SrS₃ (strontium trisulfide) (space group Aea2), chlorine incorporated on the sulfur sublattice (Cl_S), site 8b at 0.14 0.17 0.64; hybrid DFT (HSE06) (remark: further charges may be stable); (0/-1) level relative to the valence band maximum 0.09 eV; (0/-1) level's depth below the conduction band minimum 1.93 eV
CaMnTi₈P₁₂O₄₈ (space group R3̄); r2SCAN+U; ratio of bulk modulus to shear modulus 1.62; longitudinal elastic wave velocity (v_l) 7.34 km/s; v_t 4.27 km/s; average sound velocity 4.74 km/s; Debye temperature 603 K; minimum phonon thermal conductivity 1.6 W m-1 K-1
MnYNa₂O₄ (space group C2/c); r2SCAN+U; E_hull 70 meV atom⁻¹; mass density 4.28 g/cm3
AlGaO₃ (space group Pna2₁), at 600 K; DFT (r2SCAN); 50% thermal conductivity accumulation frequency at 100 nm grain size 82 1/cm; 90% thermal conductivity accumulation frequency at 100 nm grain size 378 1/cm
Rb2SnBr2F4 (space group I4/mmm); r2SCAN+rVV10; nearest-neighbour bond length d(Sn–F) 1.99 angstrom; nearest-neighbour bond length d(Sn–Br) 2.56 angstrom; nearest-neighbour bond length d(Rb–F) 3.28 angstrom
SrTiO₃(100) (Pm3̄m)/ZnGa₂Se₄(100) (I4̄) heterojunction; r2SCAN+rVV10 with HSE06 band edges; valence band offset (SrTiO₃ relative to ZnGa₂Se₄) 1.54 eV; conduction band offset (SrTiO₃ relative to ZnGa₂Se₄) 2.44 eV
Al₂Pt₂MgY (space group P3̄m1); DFT (r2SCAN); dip position in the reflection spectrum 480 nm; reflectance at the local minimum of the reflection spectrum 36 %
Cs₃N₄H₁₂F₃ (space group I4̄3d); DFT (r2SCAN); enthalpy of formation -1.04 eV per atom
Ga₄CuCoSc₂ (space group Amm2); DFT (r2SCAN); C44 52.9 GPa; C55 77.8 GPa; C66 108 GPa
VTe (vanadium monotelluride) (space group Cmcm), +2.4% uniaxial strain along [100], other dimensions held; DFT (PBEsol); maximum local spin moment 1.920 Bohr magnetons; strain energy E_s 5.556 meV atom⁻¹; σ_uniaxial (tensile > 0) 3.545 GPa
RhCoCa₃O₆ (space group R3̄c); DFT (r2SCAN); E_hull 53 meV atom⁻¹; cohesive energy 5.31 eV per atom; mass density 4.85 g/cm3
ScSb2 (space group P4/nmm), on the lattice of USb2; DFT (PBEsol); calculated bandgap 0.00 eV
gray arsenic; HSE06+D3(BJ); average DOS within approximately ±0.2 eV of the Fermi level 0.030 states/eV per atom
Ga₃Co₂Zr₃ (space group P6̄2m); DFT (PBEsol); cell volume per atom 16.3 Å³/atom
ZrSi₂(021) (Cmcm)/SrGa₄O₇(110) (C2/c); r2SCAN+rVV10; minimum interfacial distance 1.72 angstrom; interface dipole (ID) 1.57 eV
AlMnHf (space group Amm2); DFT (r2SCAN); DOS at the Fermi level 0.61 per eV per atom
trirutile magnesium antimonate; hybrid DFT (HSE06); calculated smallest direct gap 3.27 eV; vs lab value: optical gap = 4.05 eV (the middle of three measurements from 3.86 to 4.3 eV, at an unstated temperature)
Y₁₅LuO₂₄ (space group C2); DFT (r2SCAN); rms vibrational amplitude of lutetium along a single axis at T = 0 K 0.029 angstrom; rms vibrational amplitude of yttrium along a single axis at T = 0 K 0.034 angstrom; rms vibrational amplitude of oxygen along a single axis at T = 0 K 0.054 angstrom
ZnCdS₂ (space group I4̄2d); G0W0@r2SCAN (with r2SCAN's spin-orbit coupling added); calculated smallest direct gap from G0W0 with spin-orbit coupling 2.91 eV; lowest direct bandgap relative to the fundamental bandgap (one-shot GW with spin-orbit interaction) 0.00 eV
PtRu₃Sc₄ (space group R3̄m); DFT (r2SCAN); Re(ε) at 633 nm -0.89; imaginary part of the relative permittivity at 633 nm 13
InZr₆Sb₂ (space group P6̄2m); DFT (r2SCAN); Im ε_inter at ħω = 0.5 eV 40; Im ε_inter at ħω = 0.75 eV 31; Im ε_inter at ħω = 1 eV 30; Im ε_inter at ħω = 1.25 eV 36; Im ε_inter at ħω = 1.5 eV 34; Im ε_inter at ħω = 2 eV 19
MoSrF₆ (space group C2/m), +1.5% biaxial strain in the (100) plane; HSE03; total magnetic moment per atom 0.25 Bohr magnetons per atom
FeN (iron mononitride) (space group F4̄3m); DFT (r2SCAN) (remark: With all its spins parallel, the crystal lies 261 meV per spin above this order in r2SCAN, which is far less than in the model. So its spins don't follow the model, and none of these values can be relied on); θ_CW -3610 K
interface between crystalline Pt₃Mo and a-Al₂O₃, with 4.5 interfacial O atoms per nm²; DFT (r2SCAN) (remark: a learned potential made the glass); Φ_m,vac (separated metal slab) 6.005 eV; unrelaxed work of adhesion 2.101 J m⁻²